DFT results

Compound; Space group; System; Functional; Mean atomic volume [Å³ per atom]; experiment
Ir; -; -1.5% equibiaxial strain in (001); DFT (r2SCAN); 13.9; unstrained Ir (Fm-3m): volume 14.15 Å³/atom (diffraction)
PuZr2Si2Sb2; I4/mmm; -; DFT (PBE); 21.9; -